[r2SCAN meta-GGA] La2PdPt3Al2 (space group P3m1): states at Fermi level with spin-orbit coupling = 0.46 per eV per atom
[DFT (PBEsol)] CdPo (space group #186), (10-10) surface plane: surface ionization energy = 4.9 eV
[HSE06 hybrid DFT] La0.4O0.6 glass, Ir substitutional on La, mean value for the sites sampled (remark: this method failed its lab check; a learned potential made the glass): effective correlation energy U (charge +1) = 0.09 eV, effective correlation energy U (charge 0) = 0.54 eV, effective correlation energy U (charge -1) = 0.72 eV
[r2SCAN meta-GGA] Mg2Zn3 intermetallic (space group #43): electrons per atom (filled shells, Zn 3d) = 10, band centre from the Fermi level (filled shells, Zn 3d) = -7.79 eV
[HSE06 hybrid DFT] CaSc2O4 (calcium scandium oxide) (space group #62): lattice thermal conductivity along a at 300 K by the Boltzmann equation in HSE06 = 4.74 W/(m K), lattice thermal conductivity along b at 300 K by the Boltzmann equation in HSE06 = 10.93 W/(m K), lattice thermal conductivity along c at 300 K by the Boltzmann equation in HSE06 = 4.61 W/(m K), free path beyond which half of the heat is carried at 300 K by the Boltzmann equation in HSE06 = 19.0 nm, mean lattice thermal conductivity with one isotope of each element at 300 K by the Boltzmann equation in HSE06 = 6.79 W/(m K), share of the heat-carrying phonons' scattering that is by four-phonon collisions at 300 K by the Boltzmann equation in HSE06 = 9.4 %
[HSE06 hybrid DFT] amorphous Al2O3, Fe on Al's site (remark: this method missed its lab check; a learned potential made the glass): standard deviation over sites of the vertical level above valence band (charge +1 to 0) = 0.29 eV, standard deviation over sites of the vertical level above valence band (charge 0 to -1) = 0.31 eV, standard deviation over sites of the vertical level above valence band (charge -1 to 0) = 0.35 eV, standard deviation over sites of the vertical level above valence band (charge -2 to -1) = 0.60 eV
[r²SCAN+rVV10] TlCu2IBr2 (space group #11): electron density of states mass = 0.49 m_e, effective density of conduction states at 300 K = 8.6e+18 per cm³, distance to the next conduction band = 0.88 eV, hole mass = 2.8 m_e, hole density of states mass = 3.9 m_e, effective density of valence states at 300 K = 1.9e+20 per cm³
[vdW-DF-cx] Sr2Ta2O7 (strontium tantalum oxide) (space group #12), S substitutional on O (3-fold site), 1 of 21 replaced: calculated widest gap near the Fermi level = 3.604 eV, calculated gap between filled and empty levels = 3.604 eV [expt.: undoped Sr2Ta2O7 (Cmcm): band gap = 4.6 eV]
[r2SCAN meta-GGA] SrCuW2O8 (strontium copper tungsten oxide) (space group #2): hole mass (at 21° from the normal to the ac plane) = 0.93 m_e, hole mass (at 5° from a) = 3.9 m_e
[rSCAN] Ti2PdAu (space group Fm-3m): calculated band gap = 0.0 eV
[r²SCAN with HSE06 band edges] La4Al2O9 (lanthanum aluminum oxide) (space group #14), vacancy on the La sublattice, 4e site at (0.17, 0.63, 0.57), most favorable growth conditions for the defect (remark: further charges may be stable): formation energy with Fermi level at valence band top (charge +2) = 2.73 eV, formation energy with Fermi level at valence band top (charge +1) = 3.93 eV, formation energy with Fermi level at valence band top (charge 0) = 5.24 eV, formation energy with Fermi level at valence band top (charge -1) = 7.06 eV, formation energy with Fermi level at valence band top (charge -2) = 9.04 eV
[r2SCAN meta-GGA] CsOH (space group #62): elastic constant (C11) = 31.3 GPa, elastic constant (C12) = 16.7 GPa, elastic constant (C13) = 16.5 GPa, elastic constant (C22) = 39.7 GPa, elastic constant (C23) = 11.0 GPa, elastic constant (C33) = 35.7 GPa
[r2SCAN meta-GGA] Zr10Cu4InGa (space group Cmmm), at 5 GPa: longest distance from Ga to its first shell of neighbours = 3.064 Å, change in volume = -4.190 %
[r²SCANh] TlAg7CuMg16Ga7S32 (space group P-42m): calculated band gap = 2.5 eV
[r2SCAN meta-GGA] O3-NaRhO2: mean Bader charge (Na) = 0.87 e, mean Bader charge (Rh) = 1.28 e, mean Bader charge (O) = -1.08 e
[PET-OMat-S (machine-learned potential)] Ti2Ag2Cu2InAl (space group #115): lowest optical phonon at the zone centre (negative if imaginary) = 45.79 cm⁻¹
[r²SCAN+rVV10] CsBr4Cl (space group #141): distance to the next valence band = 0.00 eV
[r²SCAN + spin-orbit coupling] AgCd2GaSe4 (space group Pm), electrons (remark: The undoped crystal's own electrons and holes change the coefficient by 10 μV/K or more up to 10²⁰ per cm³ at 300 K, up to 10²⁰ at 600 K and up to 10²⁰ at 900 K, and the second set's often at heavier doping and lower temperature too. Those values, of which some even have their sign reversed, hang on the gap, and on giving electrons and holes the same relaxation time. r2SCAN usually makes a gap too narrow. HSE06 gives these bands a gap of 0.02 eV): highest power factor over relaxation time (300 K) = 4.6 ×10¹⁰ W/(m K² s), highest power factor over relaxation time (600 K) = 7.1 ×10¹⁰ W/(m K² s), highest power factor over relaxation time (900 K) = 12 ×10¹⁰ W/(m K² s)
[r2SCAN meta-GGA] CaLaPdAu intermetallic (space group #38): field gradient Vzz (Pd) = 7.74 ×10²¹ V/m², field gradient's asymmetry (Pd) = 0.99, quadrupole coupling size (Pd) = 123 MHz, highest NQR line (Pd) = 32.7 MHz
[r²SCAN + spin-orbit coupling] Co3Pt intermetallic (space group #12): orbital moments (spins along b, Pt) = 0.090 μB
[r²SCAN+rVV10] Tl3ZrBr6 (thallium zirconium bromide) (space group #14): energy above hull = 59 meV/atom, cohesive energy = 3.36 eV/atom, density = 5.91 g/cm³, formation energy with spin-orbit coupling = -1.115 eV/atom
[DFT (PBEsol)] DyPtSb (space group F-43m), Pb substituting for Sb, 1 in 8: lattice constant a = 6.553 Å, mean distance from the doped site to its 4 nearest neighbours = 2.875 Å, change in volume per atom = 0.773 %
[r2SCAN meta-GGA] Au2PtIn intermetallic (space group #123): interband ε2 (0.5 eV) = 14, interband ε2 (0.75 eV) = 14, interband ε2 (1 eV) = 23, interband ε2 (1.25 eV) = 19, interband ε2 (1.5 eV) = 14, interband ε2 (2 eV) = 15
[r²SCAN+rVV10] BaMnSe3 (barium manganese selenide) (space group #11): magnetic moment = 0.6 μB/atom
[r²SCAN+rVV10] Fd-3m LaPt2(111) on I4/mcm Mo5Si3(101): shortest distance across = 2.44 Å
[r²SCAN+D3(BJ)] WNb2S6 (tungsten niobium sulfide) (space group #187), under 0.5 GPa: lattice constant a = 3.269 Å, lattice constant c = 18.55 Å, density = 5.436 g/cm³, mean distance to the nearest neighbour = 2.444 Å, shortest distance from S to its first shell of neighbours = 2.426 Å, longest distance from S to its first shell of neighbours = 2.458 Å
[DFT (PBEsol)] BaSrNi2O6 (barium strontium nickel oxide) (space group #225) (remark: doubtful): volume = 11 Å³/atom
[HSE06 hybrid DFT] rhombohedral BaTiO3, under 15 GPa: calculated band gap = 3.4 eV [expt.: BaTiO3 (tetragonal, P4mm) at ambient pressure: band gap = 3.2 eV]
[DFT (PBEsol)] SrHfNb2O8 (strontium hafnium niobium oxide) (space group #12): volume = 17 Å³/atom
[r²SCAN+rVV10] BAsH5Br (space group #36): electron effective mass = 0.89 m_e
[r²SCAN with HSE06 band edges] W on In2AsP(001) (remark: this method failed a lab check: a barrier's change between two contacts on one III–V crystal; this method failed a lab check: a barrier's change between two nitrides or other such compounds on Si or Ge): electron barrier = -0.05 eV, hole barrier = 0.80 eV
[r2SCAN meta-GGA] Pd3Au2Zn intermetallic (space group #65): states at the Fermi level per eV per atom of its element (Pd 4d) = 0.21, states at the Fermi level per eV per atom of its element (Au 5d) = 0.11, states at the Fermi level per eV per atom of its element (Zn 3d) = 0.006